DFT results

[DFT-r2SCAN] RuO5P (C2/c): gap slope with pressure = -25.3 meV/GPa, calculated gap slope with log volume = 1.49 eV, calculated least direct gap slope with log volume = 1.49 eV, log moment slope with log volume = -0.03, hydrostatic bulk modulus = 58.8 GPa
[DFT-r2SCAN] Cu2Sr2TeSF2 (P4mm): gap slope with pressure = 68.7 meV/GPa, calculated gap slope with log volume = -4.42 eV, calculated least direct gap slope with log volume = -4.42 eV, hydrostatic bulk modulus = 64.4 GPa
[DFT-r2SCAN] Sr2CuO2F (R-3m): gap slope with pressure = 70.3 meV/GPa, calculated gap slope with log volume = -4.03 eV, calculated least direct gap slope with log volume = -4.53 eV, hydrostatic bulk modulus = 57.3 GPa
[DFT-r2SCAN] BaZn3B2O6F2 (P-3): gap slope with pressure = 58.1 meV/GPa, calculated gap slope with log volume = -4.58 eV, calculated least direct gap slope with log volume = -3.56 eV, hydrostatic bulk modulus = 78.8 GPa
[DFT-r2SCAN] ScGaS3 (Pnma): gap slope with pressure = 16.3 meV/GPa, calculated gap slope with log volume = -0.59 eV, calculated least direct gap slope with log volume = 1.03 eV, hydrostatic bulk modulus = 36.1 GPa
[DFT-r2SCAN] YSbO4 (I41/a): gap slope with pressure = 24.6 meV/GPa, calculated gap slope with log volume = -3.49 eV, calculated least direct gap slope with log volume = -4.06 eV, hydrostatic bulk modulus = 142 GPa
[DFT-r2SCAN] BaSrSiO4 (P21/m): gap slope with pressure = 164 meV/GPa, calculated gap slope with log volume = -8.28 eV, calculated least direct gap slope with log volume = -8.71 eV, hydrostatic bulk modulus = 50.6 GPa
[DFT-r2SCAN] tribarium silicate (P-43m): gap slope with pressure = 17.4 meV/GPa, calculated gap slope with log volume = -1.42 eV, calculated least direct gap slope with log volume = -1.42 eV, hydrostatic bulk modulus = 81.4 GPa
[r2SCAN+U] Ni2Mn3TiP6O24 (P1): gap slope with pressure = 1.2 meV/GPa, calculated gap slope with log volume = -0.16 eV, calculated least direct gap slope with log volume = 0.10 eV, log moment slope with log volume = 0.21, hydrostatic bulk modulus = 140 GPa
[DFT-r2SCAN] Ga4CaSrO8 (Imm2): gap slope with pressure = 23.6 meV/GPa, calculated gap slope with log volume = -2.17 eV, calculated least direct gap slope with log volume = -2.15 eV, hydrostatic bulk modulus = 91.9 GPa
[r2SCAN+U] VBa2O4 (P2_1/c): gap slope with pressure = -1.0 meV/GPa, calculated gap slope with log volume = 0.06 eV, calculated least direct gap slope with log volume = -0.09 eV, log moment slope with log volume = 0.11, hydrostatic bulk modulus = 67.4 GPa
[r2SCAN+U] W3Ce2O12 (C2/c): gap slope with pressure = -71.5 meV/GPa, calculated gap slope with log volume = 4.67 eV, calculated least direct gap slope with log volume = 4.64 eV, log moment slope with log volume = 0.00, hydrostatic bulk modulus = 65.2 GPa
[r2SCAN+rVV10] C18H22N2O6 (C2): gap slope with pressure = -90.5 meV/GPa, calculated gap slope with log volume = 1.04 eV, calculated least direct gap slope with log volume = 0.68 eV, hydrostatic bulk modulus = 11.5 GPa
[DFT-r2SCAN] ZrZnCu2S4 (I-42m): gap slope with pressure = 16.1 meV/GPa, calculated gap slope with log volume = -1.28 eV, calculated least direct gap slope with log volume = -1.28 eV, hydrostatic bulk modulus = 79.4 GPa
[r2SCAN+rVV10] ZnC2O4·4H2O (P3121): gap slope with pressure = -44.7 meV/GPa, calculated gap slope with log volume = 0.90 eV, calculated least direct gap slope with log volume = 1.04 eV, hydrostatic bulk modulus = 20.0 GPa
[DFT-r2SCAN] CaSnV2O8 (C2/m): gap slope with pressure = 22.7 meV/GPa, calculated gap slope with log volume = -1.34 eV, calculated least direct gap slope with log volume = -0.05 eV, hydrostatic bulk modulus = 58.9 GPa
[r2SCAN+rVV10] C6H8BKN4 (Cmc2_1): gap slope with pressure = -125 meV/GPa, calculated gap slope with log volume = 1.46 eV, calculated least direct gap slope with log volume = 1.44 eV, hydrostatic bulk modulus = 11.7 GPa
[DFT-r2SCAN] Cu2Y2O2TeS (P4mm): gap slope with pressure = 46.8 meV/GPa, calculated gap slope with log volume = -4.15 eV, calculated least direct gap slope with log volume = -4.15 eV, hydrostatic bulk modulus = 88.7 GPa
[DFT-r2SCAN] Sr2BiAlS5 (Cmc21): gap slope with pressure = -18.0 meV/GPa, calculated gap slope with log volume = 0.86 eV, calculated least direct gap slope with log volume = 0.38 eV, hydrostatic bulk modulus = 47.9 GPa
[DFT-r2SCAN] cubic BaF2 (Fm-3m): gap slope with pressure = 69.6 meV/GPa, calculated gap slope with log volume = -4.25 eV, calculated least direct gap slope with log volume = -4.89 eV, hydrostatic bulk modulus = 61.1 GPa; vs expt.: bulk modulus = 55.52 GPa (fluorite, single crystal, 295 K, adiabatic, from single-crystal constants, ultrasonic pulse)
[r2SCAN+rVV10] RhTeCl (C2/m): gap slope with pressure = -74.3 meV/GPa, calculated gap slope with log volume = 1.98 eV, calculated least direct gap slope with log volume = 0.46 eV, hydrostatic bulk modulus = 26.7 GPa
[DFT-r2SCAN] SrAsF7 (P-1): gap slope with pressure = -7.2 meV/GPa, calculated gap slope with log volume = 0.22 eV, calculated least direct gap slope with log volume = 0.21 eV, hydrostatic bulk modulus = 31.0 GPa
[r2SCAN+rVV10] Mn2SnSe4 (Pnma): gap slope with pressure = -59.4 meV/GPa, calculated gap slope with log volume = 3.03 eV, calculated least direct gap slope with log volume = 3.05 eV, log moment slope with log volume = 0.17, hydrostatic bulk modulus = 51.0 GPa
[DFT-r2SCAN] barium yttrium tantalate (C2/m): gap slope with pressure = 19.9 meV/GPa, calculated gap slope with log volume = -2.92 eV, calculated least direct gap slope with log volume = -3.34 eV, hydrostatic bulk modulus = 147 GPa; vs expt.: Ba2YTaO6 (Fm-3m): bulk modulus = 157 GPa (powder, synchrotron X-ray diffraction in a diamond anvil cell)